Calculated properties

Crystal; Symmetry; System; Method; B_0 [GPa]; expt.
triclinic C16H10O2S; P-1; -; r²SCAN+rVV10; 14; -
monoclinic Li2NiIn2O5; C2/c; -; r2SCAN; 133; -
rhombohedral Mn2CrSbO6; R3; -; r²SCAN+U; 165; -
trigonal ZrSnS2Te2; P-3m1; -; BEEF-vdW; 18; -
tetragonal K2BaTa2O7; I4/mmm; -; PBEsol; 107; -
orthorhombic Zr2Zn2Sn; Cmmm; -; r2SCAN; 113; -
monoclinic Cr2P5O16; P2/c; -; r²SCAN+U; 46; -
monoclinic BeP2O6; P21/c; -; r2SCAN; 50; -
tetragonal Ti4MnSb2; I4/mcm; -; r2SCAN; 84; -
cubic Al; I-43m; spin-paired calculation; r2SCAN; 86; Al (fcc, Fm-3m): bulk modulus 76 GPa (298 K, from elastic constants)
rhombohedral La2Rh3Hg; R-3m; -; HSE06; 113; -
trigonal Li9Mg2CdO3; P-3m1; -; MACE-MPA-0 (machine-learned potential); 42; -
Mg2Sn2P3As; C2; -; PBEsol+D3(BJ); 63; -
monoclinic HfB2O5; P21/c; -; rVV10; 223; bulk modulus 223 GPa (single crystal, synchrotron single-crystal X-ray diffraction in a diamond anvil cell)
Mn2ScO4; Imma; -; r2SCAN; 149; -
cubic Zr6CuZn; Pm-3; -; PET-OMat-S (machine-learned potential); 94; -
hexagonal FrMnBr3; P63/mmc; -; r²SCAN+U+rVV10; 18; -
rhombohedral In2Al5P3Bi4; R3m; -; PET-OMat-S (machine-learned potential); 46; -
hexagonal Na3Sr3GaP4; P63mc; -; r²SCAN+rVV10; 42; -
ZnRh2Te4; Fd-3m; -; r²SCAN+rVV10; 79; -
cubic Ni3PtO8; P4332; -; r²SCAN+U; 117; -
monoclinic PbAl2I2Br6; C2/m; -; r²SCAN+rVV10; 10; -
hexagonal In3GaN4; P63mc; -; r²SCAN+rVV10; 156; -
monoclinic Hf4Ni4Ga2SbAs; C2; -; r2SCAN; 147; -